DFT results

crystal	space group	system	theory	remark	result	measured
indium selenide InSe	C2/m, no. 12	-	r2SCAN+rVV10	-	in-plane electron effective mass 0.20 m0; DOS effective mass md* of the conduction band 0.45 m0; effective conduction band density of states (300 K) 7.6e+18 per cm³; energy offset of the second conduction band from the first 1.54 eV; valence-band hole effective mass 0.43 m0; in-plane hole mass 0.32 m0	InSe (hexagonal): hole mass = 0.5 m_e (in the basal plane)
ilmenite NiTiO3	R-3, no. 148	-0.5% uniaxial strain parallel to [0001]	rVV10+U+SOC	not the ground state	net magnetization 0.4 μ_B/atom	unstrained NiTiO3 (R-3): saturation moment per atom = 0.446 μB (in a saturating field, 1.5 K, pulsed-field magnetisation)
PdAsSe4	P2/m, no. 10	-	r2SCAN+rVV10	-	band center ε_4p − EF of occupied Se states -3.16 eV	-
Ti2TaFe intermetallic	P4/mmm, no. 123	-	MACE-MPA-0 (machine-learned potential)	-	bulk modulus K 156 GPa	-
Ta4Rh5In intermetallic	P4/mmm, no. 123	(110) face, film thickness 8.1 Å	TM	doubtful: it includes the strain energy of another functional's geometry	surface energy γ 2.8 J/m2	-
rutile-type CoF2	-	-	hybrid DFT (HSE06)	-	mean atomic volume 12 Å^3/atom	volume = 11.68 Å³/atom (diffraction)
platinum rhodium telluride PtRhTe2	R3m, no. 160	-	r2SCAN+rVV10	-	DOS at EF with SOC 0.54 per eV per atom	-
titanium aluminum carbide Ti6Al2C	Fm-3m, no. 225	-	DFT-PBEsol	-	heat of formation -0.4 eV atom⁻¹	-
C8H20Cl2N2O3Pt	P-1, no. 2	-	r2SCAN+rVV10	-	DOS effective mass md* of the conduction band 3.8 m0; effective conduction band density of states (300 K) 1.8e+20 per cm³; energy offset of the second conduction band from the first 0.14 eV; valence-band hole effective mass 23 m0; hole DOS mass mdh 11 m0; valence-band effective DOS at 300 K 8.9e+20 per cm³	-
Hf4WN4	I4/m	-	DFT (r2SCAN)	-	heat of formation -1.5 eV atom⁻¹	-
Ruddlesden-Popper Ba2ZrS4	-	-	r2SCAN+rVV10	-	heat of formation -2.2 eV atom⁻¹	-
SrZn2YTe4	P2/m	-	DFT (r2SCAN)	-	heat of formation -1.0 eV atom⁻¹	-
Sr8Au2Sn	C2/m	-	DFT (r2SCAN)	-	average Sr Bader charge 1.03 e; average Au Bader charge -2.78 e; average Sn Bader charge -2.69 e	-
β-ThSi2	-	-	DFT (r2SCAN)	-	Vzz(Th) -10.6 ×10²¹ V/m²; EFG asymmetry parameter η at the Th site 0.00; abs(CQ) for Th 799 MHz; highest-frequency Th NQR line 240 MHz; Vzz(Si) -2.90 ×10²¹ V/m²; EFG asymmetry parameter η at the Si site 0.00	-
thallium platinum selenide TlPt2Se3	P-3m1, no. 164	-	HSE06+SOC	-	intrinsic thermopower at 600 K with a scattering rate proportional to the density of states 492 μV/K; intrinsic thermopower at 900 K with a scattering rate proportional to the density of states 302 μV/K	-
CoPtAl2 intermetallic	P4/mmm, no. 123	-	DFT (r2SCAN)	-	minimum Co–Al interatomic distance 2.49 angstrom; minimum Pt–Al interatomic distance 2.64 angstrom	-
Ca5Cu2Sn5 intermetallic	Immm, no. 71	-	DFT (r2SCAN)	-	mean atomic volume 26 Å^3/atom	-
NiAs-type AlP	P63/mmc, no. 194	-	DFT (LDA)	-	min. optical phonon freq. at Γ (imag. as negative) 189.2 cm⁻¹	-
lanthanum mercury telluride La5HgTe4	I4/m, no. 87	-	r2SCAN+rVV10	-	C_abs/V of a small sphere in water (400–700 nm) 21 μm²/μm³; C_abs/V of a small sphere in water (700–1350 nm) 12 μm²/μm³	-
cesium cadmium nickel fluoride Cs5CdNi4F15	P63/mmc, no. 194	-	r2SCAN+U	-	average Cs Bader charge 0.93 e; average Cd Bader charge 1.51 e; average Ni Bader charge 1.46 e; average F Bader charge -0.80 e	-
rubidium holmium oxide RbHoO2	R-3m, no. 166	-	DFT (r2SCAN)	-	average electron effective mass 0.58 m0	-
strontium nickel zinc antimonide Sr3NiZn2Sb4	P-1, no. 2	-	DFT (r2SCAN)	-	calculated E_gap 0.0 eV	-
VPd3 intermetallic	P63/mmc, no. 194	biaxial ε∥ = +0.75%, (0001) plane	rVV10	-	total energy per atom referenced to zero strain 1.714 meV atom⁻¹; average of the two in-plane principal stresses (tension taken as positive) 2.272 GPa	-
lithium calcium cerium sulfide Li2CaCeS4	P2/m, no. 10	-	DFT (r2SCAN)	-	average electron effective mass 27.00 m0	-
LaHfZn2	P4/mmm	-	DFT (r2SCAN)	-	C_abs/V of a small sphere in water (400–700 nm) 13 μm²/μm³; C_abs/V of a small sphere in water (700–1350 nm) 4.7 μm²/μm³	-
AgAl4	Immm	-	DFT (r2SCAN)	-	interband ε2 at 3 eV 12; interband ε2 at 5 eV 2.1	-
C2H2O4	P21/c, no. 14	pressurized to 3 GPa	HSE06+D3(BJ)	-	calculated E_gap 5.0 eV	-
NaCaBe2(BO3)2F	Cc	-	DFT (r2SCAN)	-	powder SHG coefficient 0.35 pm/V; maximum SHG coefficient d for parallel pump and harmonic polarizations 0.67 pm/V; Miller's ratio 0.092 pm/V	-
CsCl-type CoSi	-	niobium at the cobalt position (NbCo), doped with 12.5% niobium	DFT-PBEsol	-	length of lattice vector a 2.817 angstrom; mean dopant–neighbour distance over the 8 closest atoms 2.509 angstrom; ΔV_atom/V_atom 6.353 %	-
barium silver silicide BaAg2Si2	I4/mmm, no. 139	biaxial ε∥ = -2%, (110) plane	hybrid DFT (HSE06)	-	mean atomic volume 21 Å^3/atom	-
Ni3(PO4)2	Cmce, no. 64	-	hybrid DFT (HSE06)	the magnetic order is undecided	highest magnetic moment on any atom 1.74 μB; Js 0.19 T; E(lowest non-FM order) − E(FM) -2 meV per magnetic atom	-
Sc3Zr intermetallic	P4/mmm, no. 123	(110) face, film thickness 6.8 Å	r2SCAN+SOC	-	N(E) within ~0.2 eV of EF 2.067 states/eV per atom	-